First-principles data

Compound  Space group  System  Theory  Remark  Result  experimental value
trigonal Al2 As1 In1 P2  P3m1, no. 156  -  HSE  -  calculated band gap 1.4 eV  -
rhombohedral IrF₃ (iridium(III) fluoride)  R3̄c, no. 167  -  r²SCAN  -  energy of formation -1.5 eV/atom  formation enthalpy -1.312 eV/atom (0 K)
monoclinic O4 Te1 Zn1  P2/c, no. 13  -  GGA-PBEsol  -  lowest optical phonon at the zone centre (negative if imaginary) 113.4 cm⁻¹  -
MgTaNbO6  P-421m  -2.4% biaxial strain in the (001) plane  PBE0@PBE  -  calculated band gap 5.2 eV  -
Ba3In2O6  I4/mmm  -  r²SCAN  -  energy of formation -2.4 eV/atom  -
monoclinic Ge2 Si1  Pm, no. 6  Ga dopant on a Si site (Ga(Si)) (site 2 of 4), 1 of 8 replaced  DFT-LDA  doubtful: it includes the strain energy of another functional's geometry  substitution energy 0.2 eV  -
NeSrTa2O6  P4/mmm  -  HSE  -  volume 12 Å³/atom  -
tetragonal cesium silver chloride Cs₃Ag₂Cl₅  P4̄m2, no. 115  -  r2SCAN+rVV10  -  density 4.28 g/cm³; energy above competing phases 36 meV/atom; cohesive energy 3.17 eV/atom  -
orthorhombic BiNbO₄ (bismuth orthoniobate)  Cmc2₁, no. 36  -  HSE  -  calculated least direct gap 3.98 eV; calculated band gap with spin-orbit coupling 3.54 eV; density 7.25 g/cm³; energy above competing phases 27 meV/atom  BiNbO4 (Pnna): band gap 3.08 eV (powder, diffuse reflectance); BiNbO4 (phase not stated): density 7.297 g/cm³ (from XRD lattice parameters); BiNbO4 (P-1): optical gap 3.36 eV (at an unstated temperature, by diffuse reflectance, on a polycrystal)
triclinic Ge1 Na2 O6 Ru1  P1, no. 1  -  r²SCAN  -  energy of formation -1.5 eV/atom  -
orthorhombic Li1 N1 Se1 Zr1  Pmmn, no. 59  -  r2SCAN+rVV10  -  energy of formation -1.7 eV/atom  -
orthorhombic zirconium tantalum carbide ZrTa₃C₄  Pmmm, no. 47  -  r²SCAN  doubtful: the k-mesh, or the interpolation on it, may be too coarse  density of states at the Fermi level 0.335 states/eV per atom  -
tetragonal cadmium mercury sulfide Cd₂HgS₃  I4̄m2, no. 119  -  PET-MAD-S 1.6 (machine-learned potential)  -  energy of formation -0.6 eV/atom  -
ZnZrN2  P63/mmc  -  PET-OMAD  -  rise of pressure for each kelvin at fixed volume and 300 K by a learned potential 1.62 MPa/K  -
rock-salt HfN  Fm-3m  -  MS2  -  density of states within about 0.4 eV of the Fermi level 0.299 states/eV per atom  -
rhombohedral titanium tin carbide Ti₅Sn₂C₄  R3̄m, no. 166  -  r²SCAN  -  density 5.99 g/cm³; energy above competing phases 44 meV/atom; cohesive energy 6.29 eV/atom; states at Fermi level 0.18 per eV per atom  -
trigonal silver titanium sulfide AgTiS₂  P3̄m1, no. 164  -  GGA-PBEsol  -  density of states within about 0.2 eV of the Fermi level 0.621 states/eV per atom; mean Fermi velocity 3.363 10⁵ m/s; Drude plasma energy (mean over directions) 3.676 eV; Drude plasma energy (in the basal plane) 4.229 eV; Drude plasma energy (along c) 2.184 eV; resistivity times mean free path, ρλ (mean over directions) 14.14 10⁻¹⁶ Ω m²  -
rhombohedral calcium nitride CaN  R3̄m, no. 166  -  HSE  -  volume 16 Å³/atom  -
cubic intermetallic SrYTl₂  Fm3̄m, no. 225  -  anisotropic Eliashberg theory in PBEsol  -  superconducting temperature by anisotropic Eliashberg theory 0.6 K  -
CsCl-type osmium monosilicide  -  -  PET-OMAD-S (machine-learned potential)  -  energy of formation -0.4 eV/atom  OsSi (P213): formation enthalpy -65.2 kJ/mol (298 K)
hexagonal intermetallic MgMnAu₅Zn₃  P6₃mc, no. 186  (0001) face  RPBE  -  adsorption energy of H by RPBE 0.37 eV; adsorption energy of CO by RPBE -0.15 eV; adsorption energy of H less that of CO by RPBE 0.52 eV  -
orthorhombic Sb₂O₅ (antimonic oxide)  Fdd2, no. 43  -  r²SCAN  -  density 6.31 g/cm³; cohesive energy 4.10 eV/atom  Sb2O5 (C2/c): density 6.7 g/cm³; Sb2O5 (cubic): cohesive energy 4.0952 eV per atom (0 K)
9R-caesium nickel fluoride  -  -  r2SCAN+U  -  largest atomic moment 1.75 μB; magnetisation 0.00 T; lead of parallel spins over the best other order -18 meV per magnetic atom  CsNiF3 (P63/mmc): ordered moment 2.26 μB (for Ni, neutron diffraction); CsNiF3 (phase not stated): saturation moment per atom 0.12 μB (4.2 K, not the form ordering near 2.7 K)
tetragonal magnesium manganese vanadium oxide Mg₄Mn₅V₆O₂₄  I4̄, no. 82  element: Mg  r2SCAN+U  -  mean binding energy of the Mg 6.66 eV per atom; mean voltage for removing all the Mg 3.33 V; swelling with the Mg, against the emptied crystal 19.6 %; energy above rivals with all the Mg removed 117 meV per atom; energy above rivals once emptied of Mg 117 meV per atom  -
triclinic radium lead tin sulfide Ra₂PbSn₂S₅  P1̄, no. 2  -  HSE  -  calculated band gap 2.1 eV  -
tetragonal Br1 Li1 Pb1 Se1  P4/nmm, no. 129  -  r²SCAN  -  mean electron mass 0.25 m_e  -
gamma-tellurium(IV) oxide  P2₁2₁2₁, no. 19  -  GGA-PBE  -  energy of formation -1.0 eV/atom  TeO2 (P41212): formation enthalpy -322.6 kJ/mol (298 K)
tetragonal NaFeAs (sodium iron arsenide)  P4/nmm, no. 129  (100) face, 7.7 Å thick film  r²SCAN  doubtful  work function 3.1 eV  NaFeAs (P4/nmm): work function 2.45 eV (on the (001) face, by laser photoemission, on a cleaved crystal)
cubic magnesium titanium tin oxide Mg₄TiSnO₈  F4̄3m, no. 216  at the lattice parameters of Mg₄SnSiO₈  GGA-PBEsol  -  calculated smallest direct gap 3.222 eV  -
tetragonal F5 Li1 Te1  P4/n, no. 85  -  r2SCAN+D4  -  density 4.02 g/cm³; energy above competing phases -17 meV/atom  -
EuZr(BO3)2  P-31c  -  r²SCAN  -  volume 12 Å³/atom  -
trigonal strontium manganese oxide Sr₄MnO₅  P3m1, no. 156  -  r2SCAN+U  -  density 4.86 g/cm³  -